Computed values

paraelectric lithium niobate [R-3c, rhombohedral] was studied in DFT (r2SCAN), where its calculated band gap equals 2.97 eV. As measured, LiNbO3 (R3c) has an optical gap of 3.85 eV (single crystal, congruent composition, absorption edge at 322 nm). Within DFT (r2SCAN), tetragonal CuCo4Hf5 [P4/mmm, tetragonal] is found to have an incompressibility of 147 GPa. Within r²SCAN+rVV10, the 119Sn Mössbauer parameters of orthorhombic SnSrRbSe3 [Cmcm, orthorhombic] is found to have a Sn isomer shift relative to CaSnO3 or SnO2 of 2.28 mm/s, a Sn Mössbauer ΔE_Q of -1.06 mm/s, an electric field gradient V_zz at Sn of 12.4 ×10²¹ V/m² and a Sn-site field-gradient asymmetry parameter of 0.43. Within DFT (r2SCAN), ScCoH3 [Cmcm] (remark: doubtful: the average over energy may be far from the value at the Fermi level itself, and can even change the other way) is found to have a DOS within ~0.4 eV of E_F of 0.240 states/eV per atom. B2 AuY [Pm-3m, cubic] was studied in DFT (r2SCAN), where its electron–phonon coupling constant λ equals 0.60, its proportion of the total e-ph coupling strength λ carried by the three lowest-lying branches equals 78 %, its T_c equals 0.90 K, its anisotropic superconducting transition temperature equals 1.1 K, its McMillan superconducting critical temperature equals 1.0 K and its Allen-Dynes superconducting critical temperature equals 1.1 K. cubic SnRhFeTi [F-43m, cubic] (double counting: fixed, bands: r2scan, kelvin: 600) was studied in r²SCAN+DMFT at 600 K with a fixed double counting, where its relative DMFT spectral weight of the magnetic ions at the poorer gap edge (taken as 0 for no gap or a gap set by a wide band) equals 0.00 %. rhombohedral TaBa3KO6 [R-3c, rhombohedral] was studied in r²SCAN shifted to the HSE06 gap, where its optical absorption edge at 1 μm⁻¹ (direct transitions only) equals 5.15 eV, its calculated E_onset − E_g equals 0.12 eV, its optical absorption edge at 10 μm⁻¹ (direct transitions only) equals 5.42 eV, its direct-transition absorption coefficient α(589 nm) equals 0.00 per μm and its theoretical maximum power conversion efficiency of a 0.5 μm thick solar cell from direct absorption equals 0.0 %. Within hybrid DFT (HSE06), Ca2(SO3)(SO4) [P-1] is found to have a calculated E_g^dir of 6.42 eV and a calculated SOC-corrected band gap of 6.37 eV. trigonal Ga2InPd2 [P-3m1, trigonal] was studied in DFT (r2SCAN), where its ħω_p (intraband, unscreened) equals 5.67 eV, its minimum Drude plasma frequency over polarization directions equals 5.19 eV, its lowest plasmon energy equals 12.95 eV, its α_s (opaque sample) equals 40 %, its daylight transmittance of a 10 nm film equals 19 % and its energy width ΔE of the hyperbolic window equals 0.00 eV. tetragonal CdSiP2 (cadmium silicon phosphide) [P-4m2, tetragonal] was studied in DFT-PBEsol, where its CBM effective mass equals 0.23 m_0. Within r²SCAN + spin-orbit coupling, FeNi2 [Cmcm] is found to have a spin part of the magnetisation of 1.57 T. In experiments on FeNi2 (alloy, Fm-3m), the saturation moment per atom is 1.444 μB (2 K, SQUID). Within DFT (r2SCAN), orthorhombic Ta2YN4 [Cmcm, orthorhombic] is found to have an incompressibility of 268 GPa. Within DFT (r2SCAN), rhombohedral Ga2CoFe4 [R-3m, rhombohedral] is found to have a proportion of the positive part of the thermal expansion coefficient α at 300 K cancelled by phonons with Grüneisen parameter γ < 0, from the r2SCAN functional of 0.00 %, an α_V/3 at 300 K (r2SCAN, full QHA) of 16.6 ppm/K and a Young's modulus × (r2SCAN average linear CTE at 300 K)² of 38.5 J/(m³ K²). Ta2CO [P4/mmm] was studied in DFT (LDA) (remark: doubtful: it includes the strain energy of another functional's geometry), where its enthalpy of mixing ΔH_mix from the Fm-3m end members TaC and TaO equals -56.11 meV/atom. Within DFT (r2SCAN), orthorhombic Pd2SrSb [Pna2_1, orthorhombic] is found to have a calculated SOC-corrected band gap of 0.00 eV. Within r²SCAN+rVV10, monoclinic La4SiTe2S [P2/m, monoclinic] is found to have a Drude plasma energy ħΩ_p of 3.08 eV, a v_F,rms of 5.04 ×10⁵ m/s, a figure of merit ρ_0λ of 27.5 ×10⁻¹⁶ Ω m², a min. plasma freq. of 2.48 eV, a maximum Drude plasma frequency of 3.55 eV and a ρλ along the most favorable axis of 21.4 ×10⁻¹⁶ Ω m². Within DFT (r2SCAN), orthorhombic ScLaSe3 [Pnma, orthorhombic] is found to have a mass density of 5.38 g/cm3, a decomposition energy (negative if stable) of -10 meV/atom and an atomization energy per atom of 5.29 eV/atom. Fe6NiPd5 [Immm] was studied in DFT (r2SCAN), where its heat of formation equals -0.10 eV/atom. Within DFT (r2SCAN), rhombohedral Rh2NiSc4 [R-3m, rhombohedral] is found to have a PDOS(E_F) of scandium 3d orbitals per eV per atom of Sc of 0.50, a PDOS(E_F) of nickel 3d orbitals per eV per atom of Ni of 0.13 and a PDOS(E_F) of rhodium 4d orbitals per eV per atom of Rh of 0.14. trigonal ZrU2Li6N6 [P-31m, trigonal] was studied in DFT (r2SCAN), where its abs(m_spin) on U (SOC) equals 1.38 μB. Within r²SCAN + spin-orbit coupling, tetragonal ScYN2 [P4/mmm, tetragonal] (remark: The undoped crystal's own electrons and holes change the coefficient by 10 μV/K or more up to 10¹⁹ per cm³ at 600 K and up to 10¹⁹ at 900 K, and the second set's often at heavier doping and lower temperature too. Those values, of which some even have their sign reversed, hang on the gap, and on giving electrons and holes the same relaxation time. r2SCAN usually makes a gap too narrow. HSE06 gives these bands a gap of 0.97 eV) is found to have a thermoelectric power of the undoped crystal at 300 K of -304 μV/K, a thermoelectric power of the undoped crystal at 600 K of -166 μV/K and a thermoelectric power of the undoped crystal at 900 K of -115 μV/K. Within DFT (r2SCAN), a random substitutional alloy of CaxY1−xMn2Ge2 (x = 0.75) [I4/mmm, tetragonal] is found to have a mean nearest-neighbour Ca–Mn distance of 3.41 Å, a mean nearest-neighbour Ca–Ge distance of 3.20 Å, a mean nearest-neighbour Y–Mn distance of 3.39 Å and a mean nearest-neighbour Y–Ge distance of 3.18 Å. orthorhombic MnCuRb2Cl5 [Cmc2_1, orthorhombic] was studied in r²SCAN+U+rVV10, where its occupation n_3p per Cl atom equals 5.7 and its VBM-referenced center of mass of the occupied Cl 3p partial DOS equals -4.07 eV. Within r²SCAN+rVV10 with HSE06 band edges, a N-for-Se substitution in monoclinic HfSe3 (hafnium triselenide) [P2_1/m, monoclinic] (2e site (0.61, 0.25, 0.83)) is found to have a transition level ε(0/-) measured from the VBM of 0.38 eV and a transition level ε(0/-) measured down from the CBM of 0.56 eV. orthorhombic Bi4Ca3 [Cmcm, orthorhombic] was studied in r²SCAN+rVV10, where its average imaginary part of the interband relative permittivity (800–2500 nm) equals 21. the amorphous Al2O3–Mo3Ta interface was studied in r²SCAN with HSE06 band edges (remark: a learned potential made the glass; doubtful), where its E_F − E_v at the interface equals 4.42 eV. Within r²SCAN+rVV10, orthorhombic La4O4SeS2 [Amm2, orthorhombic] is found to have a DOS effective mass of electrons m_de of 0.89 m_0, a hole DOS mass of 1.64 m_0, a minimum CB to CB+1 separation ΔE_min around the CBM of 0.55 eV, a smallest principal value of the conduction-band effective mass tensor of 0.17 m_0, a m*_e along the heaviest axis of 2.73 m_0 and a splitting between the spin-up and spin-down conduction band minima of 0.00 eV. Within DFT (r2SCAN), monoclinic praseodymium aluminum borate is found to have a hole effective mass along b of 2.0 m_0, a m*_h (∥ [101]) of 4.7 m_0 and a hole eff. mass (23° from [10−1]) of 23 m_0. K4U3MoO12 [I4/mmm] was studied in r²SCAN+U, where its occupation n_3p per K atom equals 6.0, its VBM-referenced center of mass of the occupied K 3p partial DOS equals -12.87 eV, its occupation n_6d per U atom equals 1.7, its VBM-referenced center of mass of the occupied U 6d partial DOS equals -4.22 eV, its occupation n_5f per U atom equals 2.5 and its VBM-referenced center of mass of the occupied U 5f partial DOS equals -2.65 eV. Within DFT (r2SCAN), monoclinic Ca2Nb2O7 (calcium pyroniobate) [C2/m, monoclinic] is found to have a density of states effective mass for electrons of 8.9 m_0, a N_C (300 K) of 6.6e+20 per cm³, an energy of the next conduction band above the lowest one of 0.08 eV, a valence-band hole effective mass of 3.2 m_0, a density-of-states mass m_d* for holes of 5.1 m_0 and a N_v at 300 K of 2.9e+20 per cm³. Within hybrid DFT (HSE06), a W-for-Ta substitution in rhombohedral Ta4Na2O11 [R-3c, rhombohedral] (crystallographic site 6b, atomic coordinates (0, 0, 0)) is found to have a transition level ε(+/0) measured from the VBM of 3.82 eV, a transition level ε(+/0) measured down from the CBM of 1.19 eV, a transition level ε(0/-) measured from the VBM of 4.22 eV, a transition level ε(0/-) measured down from the CBM of 0.79 eV, a transition level ε(-/2-) measured from the VBM of 4.58 eV and a transition level ε(-/2-) measured down from the CBM of 0.43 eV. monoclinic PaAgCl6 [C2/m, monoclinic] was studied in r²SCAN+rVV10, where its E_above_hull equals 0.0 meV/atom, its atomization energy per atom equals 4.04 eV/atom, its mass density equals 4.18 g/cm3 and its DFT+SOC formation energy equals -1.812 eV/atom.